HSE06 hybrid DFT run on RbSO2F (rubidium fluorosulfite) [P2_1/m] finished: calculated band gap = 5.80 eV
DFT (PBEsol) run on face-centered cubic strontium finished: density = 2.805 g/cm³, mean distance to the nearest neighbour = 4.186 Å, lattice constant a = 5.920 Å, mean distance from the Sr site to its 12 nearest neighbours = 4.186 Å; vs experimental value: density = 2540 kg/m³ (293 K), a = 6.05 Å (fcc, 298 K)
r2SCAN meta-GGA run on Mn3Pd3Ge2As [P-62m] finished: largest atomic moment = 3.89 μB, magnetisation = 0.88 T, size of the spin polarisation at Fermi level = 6 %, lead of parallel spins over the best other order = 75 meV per magnetic atom
PBE+D3(BJ) run on 15R-zinc sulfide, +0.5% axial strain in the [1-100] direction finished: volume = 19.6 Å³/atom; vs experimental value: unstrained ZnS (15-layer polytype, R3m): volume = 19.85 Å³/atom (diffraction)
HSE06 hybrid DFT run on KPdRhF6 (potassium palladium rhodium fluoride) [P4mm] finished: net magnetic moment = 0.01 μB/atom
r2SCAN meta-GGA run on orthorhombic tungsten monoboride finished: volume = 10.3 Å³/atom; vs experimental value: WB (I41/amd): volume = 10.27 Å³/atom (diffraction)
r2SCAN meta-GGA run on Ba6AuInN2 [Amm2] finished: density = 5.83 g/cm³, energy above competing phases = 111 meV/atom, cohesive energy = 3.29 eV/atom, states at Fermi level = 0.67 per eV per atom
r2SCAN meta-GGA run on ScTiN2 (scandium titanium nitride) [R-3m] finished: density = 4.85 g/cm³, energy above competing phases = -2 meV/atom, states at Fermi level = 0.33 per eV per atom